Calculated properties

## Cd2YZr [P4/mmm]
PET-MAD-S 1.6 (machine-learned potential) results
highest zone-centre vibration of the computed cell: 166.6 cm⁻¹

## MgSe4SnSr [Fdd2]
hybrid DFT (HSE06) results
lattice constant a: 21.966 Å
lattice constant b: 22.161 Å
lattice constant c: 13.457 Å
experiment: a = 21.76, b = 21.858, c = 13.406 Å (293 K, diffraction, on the paper's own axes)

## Ca2Ni3Zn2 [C2/m]
DFT (r2SCAN) results
energy of formation: -0.15 eV per atom

## Cd2SeI2 [P-3m1]
hybrid DFT (HSE06) results
calculated least direct gap: 2.08 eV
calculated band gap with spin-orbit coupling: 1.53 eV

## Ce3CuS7Sn [P6_3]
DFT (r2SCAN) results
gap slope with pressure: -5.4 meV/GPa
calculated gap slope with log volume: 0.27 eV
calculated least direct gap slope with log volume: 0.17 eV
log moment slope with log volume: 0.11
hydrostatic bulk modulus: 51.0 GPa

## Li5AgCu4 [Cmmm], -0.75% uniaxial strain along [100]
DFT-PBEsol results
volume: 13.4 Å³ per atom

## Bi2GeTe4 [R-3m], +1% biaxial strain in the (10-10) plane
vdW-DF-C09 results
calculated smallest direct gap: 0.475 eV
experiment: unstrained Bi2GeTe4 (R-3m): band gap = 0.18 eV

## Fm-3m Al (111)/Pnma SrCaGe (001) interface
r2SCAN+rVV10 results
shortest distance across: 2.50 Å
interface dipole: 1.57 eV

## Ge2O10Zr3 [I4_1/a]
DFT (r2SCAN) results
net moment: 0.00 μB per atom

## Ca3CuAg [P21/m]
DFT (r2SCAN) results
permittivity at 633 nm (ε1): -11
permittivity at 633 nm (ε2): 7.2

## C18H26N2O10P2 [P-1]
r2SCAN+rVV10 shifted to the HSE06 gap results
refractive index at long wavelengths: 1.65
electronic permittivity: 2.74
refractive index at 589 nm: 1.68
birefringence at long wavelengths: 0.214
birefringence at 589 nm: 0.233
Abbe number: 40

## AlGa2Ir2La2 [Cm]
hybrid DFT (HSE06) results
remark: doubtful: it includes the strain energy of another functional's geometry
energy of formation: -0.86 eV per atom

## Ba3NiZn3 [C2/m]
DFT (r2SCAN) results
volume: 30.0 Å³ per atom

## Al2Cu2SSe3 [C2]
r2SCAN with spin–orbit coupling results
undoped Seebeck coefficient with scattering by density of states (900 K): -915 μV/K

## GaIrMg2 [P6_3/mmc], 193Ir Mössbauer resonance
DFT (r2SCAN) results
isomer shift against Ir metal (Ir): 0.65 mm/s

## Hf3Ga2N [P4132]
DFT (r2SCAN) results
energy of formation: -0.90 eV per atom